First-principles data

| Formula | Space group | System | experimental value | Method | Result |
|---|---|---|---|---|---|
| Ir2ZnSe4 | Fd-3m | H_i center | - | the study of a defect (r2SCAN, against HSE06's band edges) | defect's formation energy in mid-gap, under the growth that favours it 1.99 eV |
| NaSbO4H2 | P21/c | - | - | r2SCAN+rVV10 | formation energy -1.54 eV/atom |
| CoPt2Ni | Pmmm | (110) surface, 8.7 Å film | - | r2SCAN | density of states within about 0.2 eV of the Fermi level 0.854 states/eV per atom; spin polarisation near the Fermi level -49.79 %; largest spin moment on one atom 2.200 μB |
| ScSrLiF6 | P312 | - | - | r2SCAN | density 3.32 g/cm³; energy above competing phases 29 meV/atom; cohesive energy 5.41 eV/atom |
| ZnRh2Co | P4/mmm | - | - | r2SCAN | density 10.39 g/cm³; energy above competing phases 6 meV/atom; cohesive energy 4.49 eV/atom; states at Fermi level 0.62 per eV per atom |
| Mn5O8 | C2/m | - | density 4.85 g/cm³ (monoclinic, 293 K) | r2SCAN+U | density 4.86 g/cm³; energy above competing phases -6 meV/atom |
| Cr5NaSe8 | C2/m | - | - | r2SCAN | volume 21.2 Å³/atom |
| D022 Ga3Nb | - | - | volume 15.69 Å³/atom (diffraction) | PBE | volume 16.1 Å³/atom |
| ordered In0.25Al0.75Sb0.5As0.5 | P-4m2 | - | - | GW (G₀W₀@PBE) | calculated smallest direct gap 1.544 eV |
| AgRbO | I4/mmm | - | - | r2SCAN+rVV10 | formation energy -0.86 eV/atom |
| CdBrCl | R3m | - | - | the Bethe-Salpeter equation (on r2SCAN's bands) | binding energy of the lowest singlet exciton by the Bethe-Salpeter equation 0.440 eV; height of the first bright exciton above the lowest singlet 0.000 meV; total oscillator strength of the first bright exciton 1.23 per nm³; height of the lowest singlet exciton above the lowest triplet 89.7 meV |
| strained Si(111) (−3%) functionalized with ⅔ monolayer of H and ⅓ monolayer of Br | - | - | - | PBEsol | grafting energy -0.259 eV per site |